GGA-PBEsol gives rorisite (CaFCl) (space group P4/nmm, #129) a volume per atom of 16.7 Å³/atom. In experiments on it, the volume is 17.23 Å³/atom (diffraction).
LDA gives Pt4Te3S (space group I-42m, #121) a volume per atom of 23.6 Å³/atom.
PET-OMAD-S (machine-learned potential) gives aluminum niobate (space group C2/c, #15) a volume per atom of 9.4 Å³/atom.
r²SCAN gives rock salt lithium hydride a volume per atom of 8.0 Å³/atom. In experiments on it, the volume is 8.45 Å³/atom (diffraction).
r2SCAN+rVV10 predicts that Li6Mg5In4Cl20 (space group C2/m, #12) has a volume per atom of 21.7 Å³/atom.
GGA-PBEsol gives PtAl (space group R-3m, #166) a volume per atom of 14.7 Å³/atom.
GGA-PBE gives V2Ir7 (space group Cmmm, #65) a volume per atom of 14.1 Å³/atom.
GGA-PBEsol predicts that B1 zirconium carbide (at 16 GPa) has a volume per atom of 12.0 Å³/atom. In experiments on ZrC (Fm-3m) at ambient pressure, the volume is 12.98 Å³/atom (298 K, diffraction).
r2SCAN+U predicts that rhombohedral lanthanum nickel manganite has a volume per atom of 11.6 Å³/atom.
GFN1-xTB (tight binding) predicts that zinc blende beryllium selenide ((001)-plane biaxial strain: -2.25%) has a volume per atom of 16.5 Å³/atom.
PET-OMAD-S (machine-learned potential) gives B19 WIr a volume per atom of 14.7 Å³/atom. Experimentally, it has a volume of 14.78 Å³/atom (diffraction).
GGA-PBEsol gives Cs2TlGaF6 (space group Fm-3m, #225) a volume per atom of 19.0 Å³/atom.
PET-MAD-S 1.6+D3(BJ) (machine-learned potential) predicts that hexagonal Li3P (space group P63/mmc) (+2% biaxial strain in the (11-20) plane) has a volume per atom of 14.7 Å³/atom. In the lab, unstrained Li3P (P63/mmc) shows a volume of 14.63 Å³/atom (167 K, diffraction).
r²SCAN gives Na2OsTaO6 (space group P21/c, #14) a volume per atom of 11.3 Å³/atom.
BLYP gives CaGaO (space group P4/nmm, #129) (remark: doubtful: it relaxed to a cell whose proportions differ from the given one's by over 8%) a volume per atom of 18.7 Å³/atom.
r2SCANh gives CsAs3O4Cl2 (space group C2, #5) a volume per atom of 22.3 Å³/atom.
r²SCAN gives Hf2TiN4 (space group R3m) a volume per atom of 12.5 Å³/atom.
r²SCAN predicts that CeMg2Si2-type BaPd2As2 has a volume per atom of 22.3 Å³/atom.
r²SCAN gives Nb7O8 (space group Cmmm, #65) a volume per atom of 12.4 Å³/atom.
r2SCAN+rVV10 gives Y2C6Te3 (space group P-3m1) a volume per atom of 20.8 Å³/atom.
GGA-PBEsol gives 2H-CuScO2 (space group P63/mmc) a volume per atom of 12.6 Å³/atom. In experiments on it, the volume is 12.79 Å³/atom (300 K, diffraction).
r2SCAN+rVV10 predicts that In3Te4I (space group Cm, #8) has a volume per atom of 37.1 Å³/atom.
r²SCAN predicts that WOs (space group P4/mmm, #123) has a volume per atom of 15.0 Å³/atom.
r²SCAN predicts that fcc Ir (space group Fm-3m) (+3.6% uniaxial strain along [001]) has a volume per atom of 14.5 Å³/atom. In the lab, unstrained Ir (Fm-3m) shows a volume of 14.15 Å³/atom (diffraction).